DFT results

r²SCAN with HSE06 band edges gives the Ga vacancy in Ga$_{5}$O$_{12}$Sc$_{3}$ in Ia$\bar{3}$d (site 24d at 0.38 0 0.25, in the growth that favours it most) a formation energy with the Fermi level at midgap of 2.49 eV.

r²SCAN+rVV10 predicts that Ba2YInTe5 in Cmc21 (at 300 K) has a wavenumber below which modes carry 50% of the heat in a polycrystal with 100 nm grains of 37 cm-1 and a wavenumber below which modes carry 90% of the heat in a polycrystal with 100 nm grains of 87 cm-1.

r2SCAN gives AgAu$_{2}$Mg$_{2}$ in C2/m a Fermi-level density of states of 0.26 per eV per atom.

r2SCAN gives MgGe(BO3)2 in R-3 a G-modulus of 107 GPa, an E of 265 GPa, a Poisson's ratio of 0.24, a mass per unit volume of 4.10 g/cm³, a bulk modulus −V(∂P/∂V) of 160 GPa and a universal anisotropic index of 0.88.

r2SCAN gives Ni$_{2}$Rh$_{3}$V$_{3}$ in Pmmm a largest on-site spin moment (sphere-integrated) of 0.60 Bohr magnetons.

r2SCAN gives PdSi$_{3}$V$_{12}$ in Pmmm a net spin moment of 0.00 μB per atom.

r2SCAN gives CoHC$_{5}$O$_{4}$ in C2/m a hull distance of 165 meV/atom, a cohesive energy of 5.84 eV/atom and a mass per unit volume of 2.80 g/cm³.

r2SCAN gives GaHPRb in P3m1 a root mean square atomic displacement (Rb, ∥ c, 298 K) of 0.172 Å, a u$_{rms}$,⊥c(Rb, 298 K) of 0.144 Å, a root mean square atomic displacement (Ga, ∥ c, 298 K) of 0.110 Å, a u$_{rms}$,⊥c(Ga, 298 K) of 0.099 Å, a root mean square atomic displacement (P, ∥ c, 298 K) of 0.143 Å and a u$_{rms}$,⊥c(P, 298 K) of 0.089 Å.

r²SCAN+U and HSE06 gives CoCr$_{4}$O$_{8}$Zn in F$\bar{4}$3m a highest LO frequency of the IR-active modes of 716 cm-1.

r²SCAN + SOC gives MnCu2Al3 in P4/mmm a spin magnetization of 0.43 T.

r²SCAN+rVV10 gives O$_{8}$TiZr$_{3}$ (101) in Fmm2 a specific surface energy of 1.55 J/m2.

r²SCAN+rVV10 predicts that AuCl$_{8}$Hg$_{2}$K in P$\bar{1}$ has a principal EFG component V$_{zz}$ at the K site of -2.85 ×10²¹ V/m², a η$_{Q}$(K) of 0.27, a K quadrupolar coupling constant C$_{Q}$ (absolute value) of 4.15 MHz and a position of the highest-frequency peak in the potassium NQR spectrum of 2.10 MHz.

PBEsol gives Y2Au2Sn in Immm (on the lattice of Y2Pt2Sn) a minimum optical phonon frequency ω$_{min}$ at the Γ point (imaginary modes negative) of 21.31 cm-1.

PBEsol predicts that Bi$_{2}$PtSr in Cmmm has a mass per unit volume of 10.00 g/cm³, a mean nearest-neighbor separation of 2.829 Å, an a-axis length of 6.149 Å, a cell length b of 8.738 Å, a c of 4.330 Å and an avg. NN distance at the Bi site (3 neighbors) of 2.908 Å.

r2SCAN gives BaO$_{8}$V$_{2}$Zn$_{2}$ (10$\bar{1}$1) in P$\bar{3}$ (top layer O, then Zn) an occupied surface-state energy relative to the VBM of 0.22 eV and an isotropic surface stress f (tensile positive) of 0.3 N/m.

r2SCAN gives Au$_{3}$Bi$_{2}$Ga$_{2}$ in C2/m a C44 of 13.0 GPa, a C55 of 21.0 GPa, a C66 of 4.6 GPa, a C15 of -11.6 GPa, a C25 of -8.9 GPa and a C35 of -1.2 GPa.

r2SCAN gives Pb2YAlS5 in Cmc21 a calculated smallest direct gap including spin–orbit coupling (SOC) of 1.87 eV.

r²SCAN+D3(BJ)-ATM predicts that CsO in Cmce has a direction-averaged optical dielectric constant of 3.052 and a zero-frequency electronic refractive index (directional average) of 1.747.

r²SCAN+rVV10 gives amorphous Hf48Ti22La20Ba10 oxide (remark: a learned potential made the glass) a harmonic specific heat at 100 K of 0.146 J g⁻¹ K⁻¹, a harmonic specific heat at 150 K of 0.211 J g⁻¹ K⁻¹, a harmonic specific heat at 200 K of 0.262 J g⁻¹ K⁻¹, a harmonic specific heat at 250 K of 0.299 J g⁻¹ K⁻¹, a harmonic specific heat at 300 K of 0.325 J g⁻¹ K⁻¹ and a harmonic specific heat at 400 K of 0.359 J g⁻¹ K⁻¹.

r2SCAN predicts that Ga$_{4}$Ir$_{3}$La in P4/mmm has an energy width ΔE of the hyperbolic window of 0.00 eV and an interband ε$_{2}$ averaged over 800–2500 nm of 33.

r2SCAN predicts that Co$_{7}$Pt in Fm$\bar{3}$m has a calculated bandgap energy of 0.00 eV.

r²SCAN+U gives Fe$_{2}$O$_{5}$Te in P2$_{1}$/c a largest on-site spin moment (sphere-integrated) of 3.95 Bohr magnetons and an energy difference E$_{non}$-AM − E$_{AM}$ between the most stable non-altermagnetic and altermagnetic orders of -31 meV per magnetic atom.

PET-OMat-S (machine-learned potential) predicts that Ta5Ru in Cmmm (+3% uniaxial strain along [100]) has an energy relative to the unstrained structure of 7.109 meV/atom and a longitudinal stress in uniaxial tension (+) or compression (−) of 4.543 GPa.

HSE06 gives CuSiO$_{3}$·H$_{2}$O dioptase a calculated minimum direct energy gap of 4.39 eV. Experimentally, it has a band gap of 3.8 eV (rhombohedral dioptase, hexahydrate, powder, 300 K, UV-VIS reflectance).